DFT results

1. La5Sn2 (C2/c): r2SCAN average volume of lanthanum atoms by Bader partitioning 30.9 Å3, average volume of tin atoms by Bader partitioning 40.9 Å3
2. orthorhombic Ti2CN (Imma), wavelength: 633, thickness: 10: PBEsol, from the optical spectrum free-carrier plasma energy 5.62 eV
3. Zn2TeS (Cm), S vacancy, site 2a at 0.92 0 0.28: DD-RSH-CAM (remark: further charges may be stable) trap level E_t − E_v (2+/0) 1.05 eV, trap depth E_c − E_t (2+/0) 1.49 eV, trap level E_t − E_v (0/2-) 1.95 eV, trap depth E_c − E_t (0/2-) 0.58 eV
4. tetragonal ZnFeLa2N (P4/mmm): r2SCAN N quadrupolar coupling magnitude 0.282 MHz, highest pure quadrupole resonance frequency of nitrogen 0.211 MHz
5. h-boron nitride (P63/mmc), nearest-neighbor C_B–C_N pair: PBE0 complex binding energy (C_B[+] + C_N[0] → (C_B–C_N)[+], positive means attraction) 1.00 eV, complex binding energy (C_B[+] + C_N[-] → (C_B–C_N)[0], positive means attraction) 2.87 eV, complex binding energy (C_B[0] + C_N[-] → (C_B–C_N)[-], positive means attraction) 1.15 eV
6. rhombohedral Nb4Li2O11 (R-3c): r2SCANh E_f -2.81 eV per atom
7. CuBS2 (P21), electrons: r2SCAN + spin-orbit coupling (remark: The undoped crystal's own electrons and holes change the coefficient by 10 μV/K or more up to 10¹⁸ per cm³ at 900 K, and the second set's often at heavier doping and lower temperature too. Those values hang on the gap, and on giving electrons and holes the same relaxation time. r2SCAN usually makes a gap too narrow. HSE06 gives these bands a gap of 1.96 eV) S at carrier concentration 1e+18 cm⁻³ and T = 300 K -598 μV K⁻¹, S at carrier concentration 1e+19 cm⁻³ and T = 300 K -400 μV K⁻¹, S at carrier concentration 1e+20 cm⁻³ and T = 300 K -209 μV K⁻¹, S at carrier concentration 1e+21 cm⁻³ and T = 300 K -65 μV K⁻¹
8. orthorhombic Sc3P (Pnma), (001) slab: r2SCAN vacuum work function 3.39 eV
9. rhombohedral SnSc2Te4 (R-3m), (0001) slab: r2SCAN+rVV10 E_vac − E_VBM 5.38 eV
10. SnGe2Se3 (P3m1), at 300 K: r2SCAN+rVV10 frequency below which phonons contribute 50% of κ_L 52 cm⁻¹, frequency below which phonons contribute 90% of κ_L 131 cm⁻¹
11. tetragonal SnBeSb2 (I-42d), (101) slab, terminated by a half-occupied layer of Sb, with Be beneath: r2SCAN+rVV10 E_surf 0.85 J m-2
12. monoclinic ordered Zr0.5Ti0.5O2 (P2/c), T = 600 K: r2SCAN frequency below which phonons contribute 50% of κ_L 107 cm⁻¹, frequency below which phonons contribute 90% of κ_L 415 cm⁻¹
13. Li2SiN2 (I4/mmm): PBEsol static dielectric constant 6.6
14. ZrS(001) on top of PtS2(0001): r2SCAN+rVV10 smallest cross-interface atomic separation 2.83 Å, interface dipole potential step ΔV -1.82 eV
15. Li3Ca2SbO6 (Fddd): a hybrid's calculation of manganese's light (HSE06 ΔSCF on r2SCAN+U's structure, scaled to measurement) Mn²⁺ emission energy 1.663 eV
16. cubic MoPu3Ba4O12 (Im-3m): r2SCAN E_f -3.10 eV per atom
17. tetragonal Ga5Co2Ti (I4/mmm): r2SCAN + spin-orbit coupling local orbital moment on Ti for spin quantisation along the c axis 0.000 μ_B, Ti orbital moment for magnetization along the a axis -0.003 μ_B
18. tetragonal Sc15N17 (I4mm): r2SCAN+rVV10 volume 11.4 Å^3/atom
19. rhombohedral lanthanum yttriate (R-3), R-3-ordered, unlike-pair fraction 50%: HSE06 (remark: doubtful: a label or description may not fit the structure that was computed) calculated band-gap energy 5.35 eV
20. K2Fe2CrSe4 (C2/m): r2SCAN calculated band-gap energy 0.26 eV
21. monoclinic Ag2PdF5 (C2/c): SevenNet-l3i5+D3(BJ) (machine-learned potential) G_VRH 11.17 GPa, VRH Young's modulus 31.59 GPa, Poisson's ratio (Hill) 0.414, polycrystalline longitudinal sound velocity 3.596 km s⁻¹, transverse acoustic velocity v_T in polycrystalline form 1.374 km s⁻¹, θ_D from the mean sound velocity 189.7 K
22. RhPt8Al2 (C2/m): r2SCAN E_f -0.48 eV per atom
23. SnPb2Si13 (P-42m): r2SCAN E_f 0.19 eV per atom
24. monoclinic ordered Al0.5Ga1.5Se3 (Cm): PBEsol+D3(BJ) hole effective mass (harmonic mean over directions) 0.490 m_0